Measured properties

When FeH12C4S4N10 (P-1, 31 atoms per cell, 273 K, diffraction) is measured, the cell volume V is 357.3 Å³.
Researchers measured C7H5ClO2 (P21, Z = 2, 298 K, diffraction) and found that its cell volume V is 333 Å³.
When Cr2P2O7 (C2/c, Z = 12, 140 K, diffraction) is measured, the cell volume V is 1562 Å³.
When Sr3NaTaO6 (R-3c, hexagonal axes, Z = 6, single crystal, single-crystal X-ray diffraction) is measured, the cell volume V is 963.1 Å³.
Researchers measured K2Ta2O3F6 (Pnma, 52 atoms per cell, diffraction) and found that its cell volume V is 826.3 Å³.
When Eu2Cu6P5 (I4/mmm, 26 atoms per cell, 293 K, diffraction) is measured, the cell volume V is 408.6 Å³.
Researchers measured TiC (rock-salt (B1), Fm-3m, 8 atoms per cell, diffraction database reference) and found that its cell volume V is 81.07 Å³.
Researchers measured C13H3F5N (P-1, Z = 2, 100 K, diffraction) and found that its cell volume V is 516.6 Å³.
Researchers measured Fe2TiO4 (spinel, Fd-3m, 56 atoms per cell, ambient conditions) and found that its cell volume V is 622.3 Å³.
When Cd8Ag5 (I-43m, Z = 4, diffraction) is measured, the cell volume V is 988 Å³.
Researchers measured ThTe (Pm-3m, 2 atoms per cell, X-ray diffraction) and found that its cell volume V is 56.05 Å³.
When DyCuSi (P63/mmc, Z = 2, diffraction) is measured, the cell volume V is 110.4 Å³.
Researchers measured Ba2LiOsO6 (Fm-3m, Z = 4, diffraction) and found that its cell volume V is 532.3 Å³.
When PPd6 (P21/c, 28 atoms per cell, diffraction) is measured, the cell volume V is 412.2 Å³.
When LuGeAu (P63mc, Z = 2, single crystal, 295 K, single-crystal X-ray diffraction) is measured, the cell volume V is 118.1 Å³.
When Yb2O3 (cubic, Ia-3, 80 atoms per cell) is measured, the cell volume V is 1128 Å³.